With rev-vdW-DF2, we obtain for C3H12GaN (R3m) a volume of 9 Å³/atom. In the lab, it shows a volume of 9.78 Å³/atom (150 K, diffraction).

With DFT-PBEsol, we obtain for Sc3TiPd12 (P-3m1) a volume of 15 Å³/atom.

With DFT-PBEsol, we obtain for Ba7Cu24ZnO32 (Fmm2) a volume of 14 Å³/atom.

With DFT (r2SCAN), we obtain for La2Zn2Sn (Immm) a volume of 26 Å³/atom.

With DFT (r2SCAN), we obtain for FeBe4 (I4/m) (non-spin-polarized) a volume of 8 Å³/atom.

With r2SCAN+rVV10, we obtain for CuNiMnTe3 (P21/m) a volume of 23 Å³/atom.

With DFT (r2SCAN), we obtain for La4Y2O9 (C2/m) a volume of 16 Å³/atom.

Calculations on Pb7ZnZr8O24 (P1) with B3LYP yield a volume of 15 Å³/atom.

With LAK, we obtain for Ba2SeTe (P4/mmm) a volume of 42 Å³/atom.

With DFT (r2SCAN), we obtain for CeSn3 (Pm-3m) a volume of 27 Å³/atom. As measured, CeSn3 (Pm-3m) has a volume of 26.14 Å³/atom (diffraction).

With DFT (r2SCAN), we obtain for Co3Ni2Ga3 (Pm) a volume of 12 Å³/atom.

Calculations on CsKCuBrCl6 (P42/mmc) with hybrid DFT (HSE06) yield a volume of 32 Å³/atom.

Calculations on NiFe(BO3)2 (R-3) with r2SCAN+U yield a volume of 9 Å³/atom.

With MS2, we obtain for GaAlPAs (P3m1) (+3% (0001) biaxial strain) a volume of 23 Å³/atom.

With DFT (r2SCAN), we obtain for Ga2MoO6 (P42/mnm) a volume of 10 Å³/atom.

Calculations on RbCuCl3 (Pbcn) with r2SCAN+rVV10 yield a volume of 25 Å³/atom. Measurements on RbCuCl3 (Pbcn) find a volume of 25.63 Å³/atom (diffraction).